DFT results

At the DFT (r2SCAN) level, CaO6Y2Zr (R3) (at 300 K) shows a lattice thermal conductivity within one 100 nm grain (a) of 5.3 W/(m K), a lattice thermal conductivity within one 100 nm grain (b) of 5.3 W/(m K) and a lattice thermal conductivity within one 100 nm grain (c) of 4.6 W/(m K). According to r²SCAN+rVV10, CeLiSe3Tl (P2_1/m) has an energy above hull of 67 meV/atom, a cohesive energy of 4.10 eV/atom, a density of 5.83 g/cm³ and a formation energy with spin-orbit coupling of -1.341 eV/atom. At the DFT (r2SCAN) level, UCo2Si2 (I4/mmm) (remark: One compound that might be among its lowest competing phases, U6Co30Si19 (from the Materials Project, space group P6_3/m, with 110 atoms in its primitive cell), went uncalculated, so the energy above the hull may be too low) shows an energy above hull of 0.0 meV/atom. At the hybrid DFT (HSE06) level, CaI4K2 (I4/mmm) shows a volume of 48.3 Å³ per atom. According to r²SCAN with HSE06's shift, melt-quenched amorphous Si–Te (39 at.% Si and 61 at.% Te) (remark: a learned potential made the glass; this method failed a lab check: Tauc gap, between like materials) has a calculated Tauc gap of 1.134 eV. According to r²SCAN+rVV10, ScH2Br (R-3m) has a highest phonon frequency of 1335 cm-1, a highest longitudinal phonon frequency at gamma of 1320 cm-1, a mean phonon frequency of 602 cm-1, a Debye temperature of the mean phonon frequency of 1156 K, a widest phonon gap of 231 cm-1 and a zero point energy of 112.0 meV/atom. According to r²SCAN+rVV10, CaNSr2Zn (P4/mmm) has a wavelength (dip in reflectance) of 630 nm and a reflectance (dip in reflectance) of 20 %. At the DFT (r2SCAN) level, CTi3 (Cm) shows a net moment of 0.00 μB per atom. According to r²SCAN+rVV10, BrCl5Pu2 (Pm) has an energy above hull of 4 meV/atom, a cohesive energy of 4.35 eV/atom, a density of 6.06 g/cm³ and a formation energy with spin-orbit coupling of -2.387 eV/atom. According to DFT (PBEsol), Al3MnRu2 (P4/mmm) has an orbital moment of the most magnetic element of 0.040 μB, a Poisson's ratio (Hill average) of 0.263, a longitudinal speed of sound in a polycrystal of 6.546 km/s, a transverse speed of sound in a polycrystal of 3.711 km/s and an elastic Debye temperature of 520.6 K. At the r²SCAN+rVV10 with HSE06 band edges level, a vacant Te site in zinc telluride (ZnTe) shows a zero phonon line (hole capture at charge +1) of 1.32 eV, a relaxation energy (hole capture at charge +1) of 0.78 eV, a mean phonon energy (hole capture at charge +1) of 12 meV, a lower bound on the Huang Rhys factor (hole capture at charge +1) of 65.6, a classical barrier to nonradiative capture (hole capture at charge +1) of 0.09 eV and an emission peak if radiative (hole capture at charge +1) of 0.53 eV. According to GLLB-SC, C3SiSn2 (Imm2) has a hole mass (harmonic mean over directions) of 0.356 m_e. At the r²SCAN+D3(BJ) level, CdI6Pb2 (P-31m) (-2.25% biaxial strain in the (0001) plane, other dimensions held) shows a lowest optical phonon at the zone centre (negative if imaginary) of 19.28 cm⁻¹. At the DFT (r2SCAN) level, Hf2MoO10W (Pm) (-0.5% biaxial strain in the (001) plane) (remark: doubtful) shows a hole mass (harmonic mean over directions) of 2.781 m_e. According to DFT (r2SCAN), Co2Gd2Hg (Cmmm) has an electrons per atom (filled shells, Gd 5d) of 2.4, a band centre from the Fermi level (filled shells, Gd 5d) of -2.13 eV, an electrons per atom (filled shells, Gd 4f) of 7.0, a band centre from the Fermi level (filled shells, Gd 4f) of -5.34 eV, an electrons per atom (filled shells, Co 3d) of 7.8 and a band centre from the Fermi level (filled shells, Co 3d) of -2.32 eV. At the DFT (r2SCAN) level, B2Fe5Mn2Si (P4/mbm) shows a magnetisation of 0.39 T and a spin polarisation at Fermi level of 30 %.